First-principles data

r2SCAN+rVV10 gives CuGeSe3 (space group C2/m) a number of electrons in occupied 3d states per Cu atom of 9.6, a DOS-weighted average of E − E_F over occupied Cu 3d states of -2.74 eV, a number of electrons in occupied 4s states per Ge atom of 1.3, a DOS-weighted average of E − E_F over occupied Ge 4s states of -9.95 eV, a number of electrons in occupied 4p states per Ge atom of 2.3 and a number of electrons in occupied 4p states per Se atom of 4.4. r2SCAN with HSE06 band edges gives chlorine substituting for oxygen in W2Ag2O7 (space group P-1) (lattice site 2i, frac. coords [0.17, 0.51, 0.7]) a FWHM at room temperature of the luminescence from hole capture by a centre of charge 0 of 0.51 eV. r²SCAN gives Ga6TiSc (space group P4/mmm) an average partial charge on scandium by Bader partitioning of 1.38 e, an average partial charge on titanium by Bader partitioning of 1.20 e and an average partial charge on gallium by Bader partitioning of -0.43 e. r²SCAN predicts that AlPdPt2 (010) (space group Fmmm) (a half layer of Pt termination above Pt) has a γ_surf of 2.1 J m⁻². r2SCAN with HSE06 band edges gives Er/AlP (001) (remark: this method failed a lab check: a barrier's change between two contacts on one III–V crystal; this method failed a lab check: a barrier's change between two nitrides or other such compounds on Si or Ge; 4f levels left out) an n-type barrier height of 0.15 eV and a p-type barrier height of 2.11 eV. r2SCAN+U gives CrRbF6 (space group R-3) a ΔE_f of -2.6 eV/atom. r2SCAN with HSE06's shift predicts that a-Nb0.67Ti0.2Pb0.13O2.205 (remark: a learned potential made the glass) has a calculated Tauc band gap of 4.033 eV and a refractive index n at λ = 633 nm of 2.172. r2SCAN shifted to the HSE06 gap predicts that BaGeB2O6 (space group R-3) has a static index of refraction (electronic only) of 1.73, an ion-clamped dielectric constant of 2.98, a n at 589 nm of 1.74, a birefringence Δn at long wavelengths of 0.054, a birefringence Δn at 589 nm of 0.057 and an Abbe's number of 64. HSE gives PdAg2F5 (space group Immm) an ion-clamped dielectric constant of 3.71, a refractive index of 1.93, an optical birefringence of 0.426, a sub-bandgap reflectance of 0.100 and an electronic polarisability of 12.8 Å³ per formula unit. As measured, VNi3 (I4/mmm) has a volume of 11.14 Å³/atom (diffraction). GGA-PBEsol predicts that D022 VNi3 (space group I4/mmm) has an atomic volume of 11 Å3/atom. r²SCAN gives Ca2Zn7F18 (space group P-1) an average partial charge on calcium by Bader partitioning of 1.73 e, an average partial charge on zinc by Bader partitioning of 1.51 e and an average partial charge on fluorine by Bader partitioning of -0.78 e. r²SCAN predicts that PtGaO4 (space group I41md) has a L* (CIELAB colour) of 46, a CIELAB red-green coordinate a* of -3, a CIE 1976 b* coordinate of -11 and a C* (CIELAB color) of 11.